r2SCAN gives B2 Ba1 O8 Si2 (space group P3̄) (remark: without LO-TO splitting) a highest optical phonon frequency at Γ of 1298 1/cm.

RPBE predicts that the Pt₃Ag overlayer on Re(0001) (−0.5% strain, 180 °C) has a lowest energy of exchange with the subsurface layer of 0.74 eV.

r2SCAN gives Ru1 Si1 W1 (space group F4̄3m) (remark: without LO-TO splitting) a highest optical phonon frequency at Γ of 318 1/cm.

PBEsol gives potassium peroxide (space group P6₃/mmc) (remark: doubtful) a hole effective mass (harmonic mean over directions) of 3.016 m0.

a Pourbaix diagram (r2SCAN, with tabulated energies of ions and oxides) gives Au1 Mg1 Pt1 (space group Cmmm) (pH: 7) an energy above the Pourbaix hull at pH = 7 and E = 0 V of 0.80 eV per atom, an atomic fraction lost to dissolution or gas evolution at pH 7 and 0 V (excluding O and H) of 33 % and a PBR based on oxygen-containing solid products (pH 7, 0 V) of 0.0.

PBE gives B2 ruthenium monosilicide a bulk modulus B_0 of 255 GPa.

PBEsol gives BaB6 (space group Pm-3m) a mass density of 4.385 g/cm^3, an average nearest-neighbor distance of 1.935 Å, a lattice parameter along the a axis of 4.246 Å and a ⟨d⟩ from the Ba site to its 24 NNs of 3.126 Å. Experiment gives it a density of 4.26 g/cm³ (CaB6 type) and a = 4.268 Å (cubic hexaboride).

PBE+D3(BJ) predicts that a sheet of InSbSeTe2 (space group R3m) (2 layers) has a cleavage energy of 0.48 J m⁻².